Computed values

## rhombohedral BeMg6Se3Te4 in No. 160
HSE06 results
density: 3.710 g/cm³
mean distance to the nearest neighbour: 2.588 Å
lattice constant a: 4.321 Å
lattice constant c: 74.92 Å
mean distance from the Be site to its 4 nearest neighbours: 2.508 Å

## trigonal InSiS3 in No. 162
r2SCAN results
density: 3.45 g/cm³
energy above competing phases: 14 meV/atom
cohesive energy: 3.91 eV/atom

## orthorhombic CuLaSiTe4 in No. 34
r2SCAN+rVV10 results
density: 5.78 g/cm³
energy above competing phases: 51 meV/atom
cohesive energy: 4.03 eV/atom

## orthorhombic CdMg3S4 in No. 31
r2SCAN results
density: 2.79 g/cm³
energy above competing phases: 17 meV/atom
cohesive energy: 3.70 eV/atom

## amorphous As37Se46Te17
r2SCAN+rVV10 results
remark: a learned potential made the glass
density: 4.71 g/cm³

## orthorhombic GaCuNb in No. 38
r2SCAN results
density: 8.72 g/cm³
energy above competing phases: 52 meV/atom
cohesive energy: 4.65 eV/atom
states at Fermi level: 0.36 per eV per atom

## Mn2Zn3Sb4 in Pm
r2SCAN+rVV10 results
density: 6.48 g/cm³
energy above competing phases: 58 meV/atom
cohesive energy: 2.65 eV/atom
states at Fermi level: 0.27 per eV per atom

## cubic Pb3Na in No. 221
r2SCAN results
density: 9.14 g/cm³
energy above competing phases: -12 meV/atom
cohesive energy: 2.54 eV/atom
states at Fermi level: 0.63 per eV per atom

## tetragonal MnLiC in No. 129
PBEsol results
density: 4.05 g/cm³
energy above competing phases: 37 meV/atom
states at Fermi level: 0.45 per eV per atom

## monoclinic WV2TiSb4O20 in No. 3
r2SCAN+rVV10 results
density: 5.56 g/cm³
cohesive energy: 5.14 eV/atom

## Bi2MgSnO6 in P21/c
r2SCAN results
density: 8.55 g/cm³
energy above competing phases: 41 meV/atom
cohesive energy: 4.43 eV/atom

## Cu2CdPbTe4 in I-42m
r2SCAN results
density: 6.380 g/cm³
mean distance to the nearest neighbour: 2.659 Å
lattice constant a: 6.300 Å
lattice constant c: 12.55 Å
mean distance from the Pb site to its 4 nearest neighbours: 2.923 Å

## chalcopyrite SnCdAs2
r2SCAN+rVV10 results
density: 5.65 g/cm³
energy above competing phases: -52 meV/atom
cohesive energy: 2.90 eV/atom
states at Fermi level: 0.00 per eV per atom
experiment: density 5.72 g/cm³ (chalcopyrite)

## tetragonal Nb2TiMg in No. 129
r2SCAN results
density: 5.63 g/cm³
energy above competing phases: 36 meV/atom
cohesive energy: 4.78 eV/atom
states at Fermi level: 1.21 per eV per atom

## Sr2CuO2Br in R-3m
r2SCAN results
density: 4.357 g/cm³
mean distance to the nearest neighbour: 2.248 Å
lattice constant a: 4.043 Å
lattice constant c: 28.32 Å
mean distance from the Br site to its 6 nearest neighbours: 3.269 Å
experiment: a = 4.024, c = 28.511 Å (diffraction)

## tetragonal SnFe2Ge in No. 129
r2SCAN results
density: 7.33 g/cm³
energy above competing phases: 120 meV/atom
cohesive energy: 4.05 eV/atom
states at Fermi level: 0.67 per eV per atom